Formula  Symmetry  System  Method  Result  experiment
GeS2 (germanium disulphide)  I-42d  +2.4% [110] uniaxial strain  HSE06  volume per atom 24.8 Å³/atom  unstrained GeS2 (I-42d): volume = 22.88 Å³/atom (diffraction)
Na3Ag5F8  R-3m  -  r²SCAN shifted to the HSE06 gap  n(0) 1.69; electronic dielectric constant 2.85; n(589 nm) 1.73; double refraction at long wavelengths 0.009; 589 nm birefringence 0.010; photon energy hν at the 1 per micron onset of direct absorption 3.45 eV  -
CaScZn2  P4/mmm  -  r²SCAN  mean atoms-in-molecules (AIM) basin volume for Ca 13.8 Å^3; mean atoms-in-molecules (AIM) basin volume for Sc 13.8 Å^3; mean atoms-in-molecules (AIM) basin volume for Zn 28.0 Å^3  -
RbBiGeO4  P21/m  -  r²SCAN  density of states effective mass for electrons 4.0 m0; effective density of states at the conduction band edge at 300 K 2e+20 cm⁻³; energy separation between the two lowest conduction bands 0.00 eV; mh* 3.6 m0; DOS effective mass m*_DOS (holes) 6.0 m0; effective density of states at the valence band edge at 300 K 3.7e+20 cm⁻³  -